{"formula": "SbGaS2Te", "sg": "Imm2", "case": "at 1 GPa", "xc": "PBE0", "theoretical smallest direct gap [eV]": 1.012}
{"formula": "Na2SnAs2", "sg": "Cmc21", "xc": "G0W0 with spin-orbit coupling", "theoretical band gap [eV]": 0.52}
{"formula": "cubic barium fluoride", "case": "at 2 gigapascals", "xc": "HSE06@PBE", "theoretical band gap [eV]": 9.07, "experimental value": "BaF2 (Fm-3m) at ambient pressure: band gap 10.5 eV"}
{"formula": "Ba3 Hf2 O9 Sb1", "sg": "P3m1", "xc": "r²SCAN with independent particles and HSE06's gap", "electronic permittivity by independent particles": 4.38, "Abbe number": 19.4, "spread of the onset of absorption between polarisations [eV]": 0.06, "absorption coefficient at 589 nm [per μm]": 0.00}
{"formula": "rubidium perchlorate (RbClO4)", "sg": "I41/amd", "xc": "r2SCAN", "formation energy [eV per atom]": -0.73, "experimental value": "RbClO4 (Pnma): formation enthalpy -0.7552 eV/atom (298.15 K, evaluated thermochemical table)"}
{"formula": "Cl1 Sc1 Se1", "sg": "Pmmn", "xc": "HSE06", "theoretical band gap [eV]": 2.21}
{"formula": "Ba1 Nb2 O5", "sg": "I41/amd", "case": "wavelength: 633, thickness: 10", "xc": "PBEsol", "least plasma energy over polarisations [eV]": 1.71, "ratio of the second-greatest to the greatest of the three principal plasma energies": 1, "width of the clear window above the lowest plasmon [eV]": 1.29, "reflectance at 633 nm [%]": 55, "plasmonic quality −ε1/ε2 at 633 nm": 0.38, "lightness L*": 49}
{"formula": "As1 Bi1 Ca1 Sr1 Zn1", "sg": "P3m1", "xc": "HSE06", "volume [Å³ per atom]": 28.5}
{"formula": "sodium tantalum oxide (NaTaO3)", "sg": "R-3", "xc": "RPBE", "remark": "doubtful", "hole mass (harmonic mean over directions) [m_e]": 2.496}
{"formula": "P2 Ra2 Sr1", "sg": "P-3m1", "xc": "HSEsol", "theoretical least direct gap [eV]": 1.09, "density [g/cm³]": 5.68, "energy above competing phases [meV/atom]": 73}
{"formula": "Cs4 F13 Mn3", "sg": "P4/mmm", "xc": "r2SCAN", "volume [Å³ per atom]": 17.6}
{"formula": "Na2LiPr3Cl12", "sg": "P1", "xc": "r²SCAN+rVV10", "density [g/cm³]": 3.59}
{"formula": "4H-PbI2", "sg": "P63mc", "case": "sheet, 2 layers", "xc": "r²SCAN+D3(BJ)", "cleavage energy [J/m²]": 0.17}
{"formula": "Cs2VO3", "sg": "Cmcm", "case": "transition: Curie", "xc": "r²SCAN+U fit to orders, mean field", "mean-field Curie temperature by the fit to orders [K]": 127}
{"formula": "Cl1 Eu1 F6 P1", "sg": "P4/nmm", "xc": "r²SCAN+rVV10", "density [g/cm³]": 4.34, "energy above competing phases [meV/atom]": 4, "cohesive energy [eV/atom]": 4.50}
{"formula": "B1 H6 K1 Rb2", "sg": "P3m1", "xc": "r²SCAN+rVV10", "volume [Å³ per atom]": 18.0}
{"formula": "Ca2 Mn1 O3", "sg": "Fddd", "xc": "r2SCAN", "density [g/cm³]": 3.98, "energy above competing phases [meV/atom]": 39, "cohesive energy [eV/atom]": 5.39}
{"formula": "lithium borocarbide (LiBC)", "sg": "P63/mmc", "xc": "PBEsol", "remark": "doubtful", "lowest optical phonon at the zone centre (negative if imaginary) [cm⁻¹]": 178.6, "lattice thermal conductivity along the c axis at 300 K [W/(m K)]": 23.52}
{"formula": "baddeleyite-type tantalum oxynitride", "xc": "r2SCAN", "electronic permittivity by r2SCAN": 7.90}
{"formula": "H1 Mo1 O3", "sg": "Cmc21", "xc": "constrained RPA (on PBEsol's bands without spin)", "repulsion U in the frontier d bands by constrained RPA [eV]": 1.8, "ratio U/W of the frontier d bands by constrained RPA": 0.80, "ratio of the cost of moving an electron between two ions to its orbitals' spread by hopping": 0.78}
{"formula": "Hg1 In2 Pd1 Ra1", "sg": "I4mm", "xc": "r²SCAN+rVV10", "magnetic moment [μB per atom]": 0.00}
{"formula": "Al2 Ga1 N4 Sc1", "sg": "P-42m", "case": "ε_biax = +2.4% in the (001) plane", "xc": "MACE-MPA-0 (machine-learned potential)", "remark": "without LO-TO splitting", "highest zone-center phonon [cm⁻¹]": 678}
{"formula": "Hf1 N2 Zr1", "sg": "I41/amd", "case": "(001)-oriented surface, slab thickness = 4.6 Å", "xc": "rev-vdW-DF2", "density of states within about 0.2 eV of the Fermi level [states/eV per atom]": 0.501}
{"formula": "D022 titanium trialuminide", "case": "ε_biax = +0.75% in the (001) plane", "xc": "EAM (force field)", "remark": "doubtful: it relaxed to a cell whose proportions differ from the given one's by over 8%; without LO-TO splitting", "highest zone-center phonon [cm⁻¹]": 385}
{"formula": "B1 strontium sulphide", "case": "+3% shear, axes [001] and [110]", "xc": "PBEsol", "bulk modulus [GPa]": 53, "experimental value": "unstrained SrS (Fm-3m): bulk modulus 58 GPa (powder)"}
{"formula": "CuAu-ordered AlGaN2", "sg": "P-4m2", "case": "-1% biaxial strain in the (001) plane", "xc": "HSE06@PBE", "theoretical band gap [eV]": 4.23}
{"formula": "Li1 Rh2 Ru2", "sg": "R-3m", "xc": "PBEsol", "phonon-limited resistivity at 300 K along the best direction [μΩ cm]": 5.98, "ratio of the highest to the lowest resistivity by direction": 3.58, "phonon-limited resistivity at 77 K by Ziman's formula [μΩ cm]": 0.89, "rise of the phonon-limited resistivity with temperature at 300 K [% per K]": 0.38, "Drude lifetime of the electrons at 300 K [fs]": 13.7, "plasma energy in PBEsol [eV]": 6.75}
{"formula": "strontium hydride bromide (SrHBr)", "sg": "P4/nmm", "case": "keeping the SrHI lattice", "xc": "PBE+D3(BJ)", "static dielectric constant": 10.5}
{"formula": "ferric arsenate (FeAsO4)", "sg": "I41md", "xc": "r²SCAN+rVV10", "magnetic moment [μB per atom]": 0.00}
{"formula": "strontium peroxide (SrO2)", "sg": "Pnma", "xc": "r²SCAN+rVV10", "magnetic moment [μB per atom]": 0.00}
{"formula": "ThOsSi", "sg": "P4/nmm", "xc": "PBE", "density [g/cm³]": 12.00, "energy above competing phases [meV/atom]": -1, "cohesive energy [eV/atom]": 7.09, "states at Fermi level [per eV per atom]": 0.67}
{"formula": "C2 Hf1 Ta1", "sg": "P2/m", "case": "under uniaxial strain of +3.6% in the [100] direction", "xc": "SevenNet-0 (machine-learned potential)", "volume [Å³ per atom]": 12.0}